First-principles data

1. ordered Sc0.5Al0.5N (space group R-3m), -1.6% (0001) biaxial strain: DFT (LDA) theoretical energy gap 0.63 eV
2. HfTaCN (space group P3m1): DFT-r2SCAN density of states N(E) averaged over approximately E_F ± 0.2 eV 0.178 states/eV per atom, average electron speed at the Fermi level 4.955 10⁵ m/s
3. NaMgMoF6 (space group P42nm): r²SCAN+U (remark: the magnetic order is undecided) magnetic moment per atom 0.33 μB per atom
4. hexagonal NiSb: DFT-PBEsol bulk resistivity at room temperature 8.6 micro-ohm cm
5. BaAuH3 (space group P4/mbm), element: H: DFT-r2SCAN binding energy averaged over all H atoms in the crystal 0.15 eV/atom, volume change upon hydrogen uptake relative to the hydrogen-free structure 11.7 %, decomposition energy after full hydrogen extraction (negative if stable) 27 meV/atom, absolute H-induced volumetric strain relative to the emptied crystal 11.7 %, average binding energy E_b of hydrogen 0.15 eV
6. Tb2CrN2S2 (space group I4/mmm): DFT-r2SCAN volumetric mass density 7.21 g cm⁻³, formation energy with respect to competing phases 50 meV/atom, DOS at E_F 0.13 per eV per atom
7. Ruddlesden–Popper NaLaTiO4: HSE06, on the structure from r²SCAN, of the electrons alone, at long wavelengths HSE06 birefringence 0.070, n (HSE06) 1.983
8. Sb2AlP3 (space group I-4m2): DFT (LDA) (remark: doubtful: it includes the strain energy of another functional's geometry) ΔH_f 0.14 eV/atom
9. hcp Ti: revTPSS cell volume per atom 16.9 Å^3/atom; vs experiment: volume = 17.66 Å³/atom (diffraction)
10. CsPbAs (space group C2/m): r²SCAN+rVV10 volumetric mass density 5.87 g cm⁻³, formation energy with respect to competing phases 44 meV/atom, E_coh per atom 2.77 eV/atom
11. LiGe (space group I4_1/amd): DFT-r2SCAN volumetric mass density 4.22 g cm⁻³, formation energy with respect to competing phases 47 meV/atom, E_coh per atom 2.98 eV/atom, DOS at E_F 0.26 per eV per atom; vs experiment: LiGe (I41/a): density = 3.75 g/cm³
12. NbBr5 (space group C2/m): r²SCAN+rVV10 volumetric mass density 4.45 g cm⁻³, formation energy with respect to competing phases -105 meV/atom, E_coh per atom 3.37 eV/atom; vs experiment: NbBr5 (orthorhombic): density = 4.36 g/cm³ (directly measured density)
13. NiCuAl2 (space group P4/mmm): DFT-PBEsol cell length a 2.894 Å, cell length c 5.850 Å, volumetric mass density 5.970 g cm⁻³, mean NN distance 2.498 Å
14. MgGeO3 (space group R-3c): DFT-PBEsol K_0 106 GPa; vs experiment: MgGeO3 (ilmenite, R-3): bulk modulus = 187 GPa
15. Mg2InB3 (space group C2/m): DFT-r2SCAN cell volume per atom 13.0 Å^3/atom
16. CuCrO4 (space group Cmcm): DFT-r2SCAN volumetric mass density 4.28 g cm⁻³, E_coh per atom 4.56 eV/atom
17. MnUO4 (space group Imma): r²SCAN+U volumetric mass density 7.57 g cm⁻³, formation energy with respect to competing phases 14 meV/atom; vs experiment: density = 7.54 g/cm³ (X-ray density)
18. cubic BAs, under biaxial strain of +3% in the (001) plane, other dimensions fixed: DFT-r2SCAN m_h* (harmonic average over directions) 0.206 m_e, strain-induced change in total energy 24.94 meV/atom, average in-plane stress (tensile positive) 9.470 GPa
19. NaSe (space group P63/mmc): r²SCAN+rVV10 ΔH_f -0.99 eV/atom; vs experiment: formation enthalpy = -193.9 kJ/mol (reaction calorimetry in liquid ammonia)
20. cubic perovskite CsCaF3: HSE06@PBE theoretical minimum direct energy gap 9.264 eV
21. AgCu3TiS4 (space group P-43m): r²SCAN+rVV10 theoretical energy gap 1.78 eV
22. KMnO2 (space group Pmc2_1): DFT-r2SCAN cell volume per atom 14.0 Å^3/atom
23. SrSn3Se4 (space group R3m): r²SCAN+rVV10 magnetic moment per atom 0.00 μB per atom
24. ordered Hf0.4Zr0.6O2 (space group I4/mmm): DFT-r2SCAN ΔH_f -3.70 eV/atom